Computed values

formula & space group & system & theory & remark & result & experiment \\
\hline
borazane & Pmn2$_{1}$ & - & r²SCAN+rVV10 & - & ΔH$_{f}$ -0.31 eV/atom & - \\
Re$_{3}$B$_{4}$C & P$\bar{6}$m2 & - & time-dependent LDA & - & TDDFT principal electron energy-loss peak position 28.6 eV & - \\
AlBN2 & P-4m2 & +1% biaxial strain in the (110) plane & GGA-PBEsol & - & unit-cell edge length a 2.797 angstrom; c 4.170 angstrom; density ρ 3.351 g/cc; average nearest-neighbor distance 1.699 angstrom; shortest Al–X distance (X in the first shell) 1.851 angstrom; longest Al bond length in the first coordination shell 1.851 angstrom & - \\
B2 CaCd & - & - & r²SCAN & - & electronic density of states near the Fermi level (within about 0.2 eV) 0.654 states/eV per atom; G$_{Hill}$ 21.25 GPa; Hill-averaged Young's modulus 52.85 GPa; c$_{11}$ 49.98 GPa; c$_{12}$ 26.49 GPa; c$_{44}$ 31.60 GPa & - \\
AgYSTe & R3m & - & GGA-PBEsol & doubtful & electron effective mass m* 1.03 mₑ & - \\
Pb$_{2}$ZrSnO$_{6}$ & Pmm2 & - & GGA-PBEsol & doubtful & hole eff. mass (directional harmonic avg.) 1.031 mₑ & - \\
LaYCl$_{6}$ & P$\bar{1}$ & - & r²SCAN & - & ΔH$_{f}$ -2.69 eV/atom & - \\
CaTc$_{4}$P$_{2}$ & Cmmm & - & r²SCAN & - & ΔH$_{f}$ -0.66 eV/atom & - \\
caesium zirconate & Cmcm & - & r²SCAN, of the electrons alone, at long wavelengths & - & optical index n 1.825; birefringence Δn 0.065 & - \\
K$_{4}$CuSe$_{3}$ & I4/m & non-spin-polarized & r²SCAN & - & density ρ 3.43 g/cc; E$_{coh}$ 2.89 eV/atom; DOS(E$_{F}$) 0.203 per eV per atom & - \\
calcite lutetium borate & - & - & SevenNet-l3i5 (machine-learned potential) & - & mean atomic volume 11.4 Å³/atom & volume 11.31 Å³/atom (diffraction) \\
rock-salt magnesium selenide & Fm$\bar{3}$m & - & PW91 & - & mean atomic volume 20.8 Å³/atom & - \\
Sc2Mo3O12 & Pbcn & - & r²SCAN & - & mean atomic volume 18.2 Å³/atom & - \\
rock-salt rubidium bromide & - & - & GW (G0W0@PBE) & - & theoretical band gap 6.78 eV & band gap 7.4 eV (rocksalt) \\
V3HfCN3 & P4mm & - & GGA-PBE & - & electronic density of states near the Fermi level (within about 0.2 eV) 0.770 states/eV per atom & - \\
Ti2NbCN2 & P3m1 & - & WC & doubtful: it includes the strain energy of another functional's geometry & ΔH$_{f}$ -1.60 eV/atom & - \\